Computed values

1. Bi2GeO5 [Cmc21]: r²SCAN+rVV10 volume 14 Å3/atom; vs expt.: volume = 14.46 Å³/atom (diffraction)
2. Ca<sub>2</sub>NiPoO<sub>6</sub> [No. 14]: r²SCAN+U magnetic moment per atom 0.0 μB per atom
3. MgVB<sub>14</sub> [No. 74]: r²SCAN (remark: metallic, and in good metals electrons carry most of the heat) bulk modulus divided by modulus of rigidity 1.11, compressional wave velocity 12.2 km s⁻¹, shear-wave speed c<sub>s</sub> 7.79 km s⁻¹, average sound velocity 8.56 km s⁻¹, Debye temperature θ<sub>D</sub> 1288 K, glass limit of κ<sub>lat</sub> 3.9 W/mK
4. CeZn<sub>2</sub>Al<sub>2</sub>(100) slab [No. 139], 6.2 Å film: r²SCAN (remark: doubtful: the cell isn't fully relaxed) specific surface energy 1.4 J m⁻²
5. C<sub>26</sub>H<sub>28</sub>CoF<sub>2</sub>N<sub>4</sub>O<sub>10</sub> [No. 2]: r²SCAN+rVV10 n(N 2p) per atom summed over filled states 3.7, occupied N 2p band center relative to the valence band maximum -5.50 eV, n(H 1s) per atom summed over filled states 0.6, occupied H 1s band center relative to the valence band maximum -7.18 eV, n(Co 3d) per atom summed over filled states 7.2, occupied Co 3d band center relative to the valence band maximum -1.67 eV
6. Sr4Li3Sn [Pmm2]: PET-OMat-S (machine-learned potential) (remark: without LO-TO splitting) highest phonon wavenumber at q = 0 (without LO–TO splitting) 286 cm⁻¹
7. MnPt<sub>2</sub>Cu [No. 139]: r²SCAN incompressibility 193 GPa
8. MgSnMoO<sub>6</sub> [No. 102]: r²SCAN ab-plane effective electron mass 1.6 m₀, effective mass of electrons along the crystallographic c axis 0.61 m₀
9. GdY<sub>7</sub>O<sub>12</sub> [No. 24], at 600 K: r²SCAN frequency at which the normalised accumulated lattice thermal conductivity reaches 50% 53 cm⁻¹, frequency at which the normalised accumulated lattice thermal conductivity reaches 90% 118 cm⁻¹
10. Mg<sub>6</sub>MnCrO<sub>8</sub> [No. 123]: r²SCAN+U electronic DOS at the Fermi energy 0.047 per eV per atom
11. Sn3S3Se2Te [P1], Bi substituting for Te, 1 in 4: PET-OMat-S+D3(BJ) (machine-learned potential) energy of substitution 0.3 eV
12. La<sub>5</sub>Zr<sub>3</sub>N<sub>8</sub> [No. 166]: r²SCAN Drude plasma frequency 4.56 eV, square root of the mean-square Fermi velocity 7.01 ×10⁵ m/s, ρλ 17.2 ×10⁻¹⁶ Ω m², minimum plasma frequency 4.40 eV, plasma frequency along the direction where it is highest 4.64 eV, ρλ product along the best axis 16.7 ×10⁻¹⁶ Ω m²
13. K7Ag5Sb4O16 [P2]: SevenNet-0 (machine-learned potential) formation energy from the elements -1.3 eV atom⁻¹
14. La<sub>3</sub>Y<sub>5</sub>O<sub>12</sub> [No. 1]: r²SCAN electron Fröhlich coupling constant 2.16, e⁻ polaron binding energy 153 meV, electron-polaron mass m<sub>pol</sub> 0.98 m₀, Frohlich coupling strength for holes 6.11, average LO phonon energy 69 meV
15. Sr<sub>2</sub>Pd<sub>4</sub>Ge<sub>3</sub>As [No. 115]: r²SCAN electronic DOS at the Fermi energy 0.44 per eV per atom
16. Ni<sub>3</sub>ZrS<sub>3</sub> [No. 148]: r²SCAN (remark: metallic, and in good metals electrons carry most of the heat) bulk modulus divided by modulus of rigidity 2.02, compressional wave velocity 6.04 km s⁻¹, shear-wave speed c<sub>s</sub> 3.30 km s⁻¹, average sound velocity 3.68 km s⁻¹, Debye temperature θ<sub>D</sub> 445 K, glass limit of κ<sub>lat</sub> 1.2 W/mK
17. VGaAl [No. 139]: r²SCAN average interband contribution to Im(ε) in the 800–2500 nm range 29
18. ordered Cd<sub>0.6</sub>Zn<sub>0.4</sub>Te<sub>0.8</sub>Se<sub>0.2</sub> [No. 8]: HSE m<sub>e</sub>* 0.11 m₀
19. ordered ZnS<sub>0.5</sub>Te<sub>0.5</sub> [No. 156]: GGA-PBEsol lowest optical-branch frequency at the BZ center (negative for an imaginary mode) 34.43 cm⁻¹
20. BaZnSn [No. 194]: r²SCAN imaginary part of the interband dielectric function at 0.5 eV 7.2, imaginary part of the interband dielectric function at 0.75 eV 7.5, imaginary part of the interband dielectric function at 1 eV 8.9, imaginary part of the interband dielectric function at 1.25 eV 24, imaginary part of the interband dielectric function at 1.5 eV 24, imaginary part of the interband dielectric function at 2 eV 11
21. NaInTe<sub>2</sub> [No. 140]: r²SCAN+rVV10 formation energy from the elements -0.7 eV atom⁻¹
22. SrMgTaPt<sub>2</sub> [No. 119]: HSE volume 22 Å3/atom
23. Cs<sub>2</sub>Cd<sub>2</sub>S<sub>3</sub> [No. 12]: r²SCAN+rVV10 electron effective mass along a direction 9° from [100] 0.26 m₀, b-axis electron effective mass 0.28 m₀, effective mass of electrons at an angle of 9° to the normal of the ab plane 0.43 m₀
24. Sc3CoAl3Ge2 [P-62m]: r²SCAN+rVV10 formation energy from the elements -0.8 eV atom⁻¹
25. ThNi<sub>2</sub>Si<sub>2</sub> [No. 139]: r²SCAN slope of wavenumber versus pressure for the highest mode at the Brillouin zone centre 5.66 cm⁻¹ per GPa, −∂ln ω/∂ln V of the highest-frequency phonon at Γ 2.53, pressure-induced shift rate of the highest-frequency Raman peak 5.66 cm⁻¹ per GPa, smallest zone-centre mode Grüneisen parameter γ<sub>i</sub> (ω > 50 cm⁻¹) 1.47, bulk modulus K under hydrostatic loading 159 GPa, maximum zone-center phonon frequency without the nonanalytic correction 357 cm⁻¹
26. Y2Ag4Zn3 [Fmmm]: r²SCAN spectral width of the hyperbolic regime 0.00 eV, average interband contribution to Im(ε) in the 800–2500 nm range 40
27. ordered Zn<sub>0.5</sub>Hg<sub>0.5</sub>S<sub>0.25</sub>Se<sub>0.25</sub>Te<sub>0.5</sub> [No. 35]: r²SCAN (remark: doubtful: the gap is so narrow that the bands may be inverted) hole conductivity effective mass (directional harmonic mean) 0.074 m₀
28. MgVAsO<sub>6</sub> [No. 163]: r²SCAN E_above_hull 82 meV atom⁻¹, E<sub>coh</sub> 5.06 eV atom⁻¹, mass density 4.49 g/cc
29. C<sub>10</sub>H<sub>20</sub>F<sub>2</sub>N<sub>2</sub>O<sub>2</sub>Si<sub>2</sub> [No. 14]: r²SCAN+rVV10 formation energy from the elements -0.5 eV atom⁻¹
30. CaCu8As4 [I4/m]: r²SCAN volume 16 Å3/atom
31. glassy (HfO<sub>2</sub>)<sub>0.901</sub>(La<sub>2</sub>O<sub>3</sub>)<sub>0.099</sub>: r²SCAN+rVV10 (remark: a learned potential made the glass; this method failed its lab check; its conductivities tend to be low) Allen–Feldman κ at 100 K 0.406 W/mK, Allen–Feldman κ at 150 K 0.552 W/mK, Allen–Feldman κ at 200 K 0.663 W/mK, Allen–Feldman κ at 250 K 0.742 W/mK, Allen–Feldman κ at 400 K 0.868 W/mK, Allen–Feldman κ at 500 K 0.906 W/mK
32. rutile titanium dioxide, N at an interstitial site: HSE (−/3−) charge transition level above the VBM 2.78 eV, (−/3−) charge transition level below the CBM 0.62 eV